At the an estimate of Ce³⁺'s light (PBEsol ΔSCF and a learned potential's force constants) level, YKSiS₄ in P2₁ shows a Ce(III) luminescence Stokes shift (est.) of 0.28 eV and a predicted full width at half maximum of each of the two Ce³⁺ emission sub-bands at 300 K of 211 meV.
According to an estimate of Ce³⁺'s light (r2SCAN+U ΔSCF and a learned potential's force constants), BiGd₃O₄Br₄ in Amm2 has a Ce(III) luminescence Stokes shift (est.) of 0.23 eV and a predicted full width at half maximum of each of the two Ce³⁺ emission sub-bands at 300 K of 194 meV.
According to an estimate of Ce³⁺'s light (PBEsol ΔSCF and a learned potential's force constants), LuBa₂Si₂O₆F₃ in P4/mmm has a Ce(III) luminescence Stokes shift (est.) of 0.06 eV and a predicted full width at half maximum of each of the two Ce³⁺ emission sub-bands at 300 K of 100 meV.
At the an estimate of Ce³⁺'s light (r2SCAN+U ΔSCF and a learned potential's force constants) level, Sr₃SiO₅ in P4/ncc shows a Ce(III) luminescence Stokes shift (est.) of 0.37 eV and a predicted full width at half maximum of each of the two Ce³⁺ emission sub-bands at 300 K of 246 meV.
According to an estimate of Ce³⁺'s light (PBEsol ΔSCF and a learned potential's force constants), MoGdO₄F in P2₁/c has a Ce(III) luminescence Stokes shift (est.) of 0.67 eV and a predicted full width at half maximum of each of the two Ce³⁺ emission sub-bands at 300 K of 373 meV.
At the an estimate of Ce³⁺'s light (r2SCAN+U ΔSCF and a learned potential's force constants) level, Sr6HfO8 in Fm-3m shows a Ce(III) luminescence Stokes shift (est.) of 0.26 eV and a predicted full width at half maximum of each of the two Ce³⁺ emission sub-bands at 300 K of 209 meV.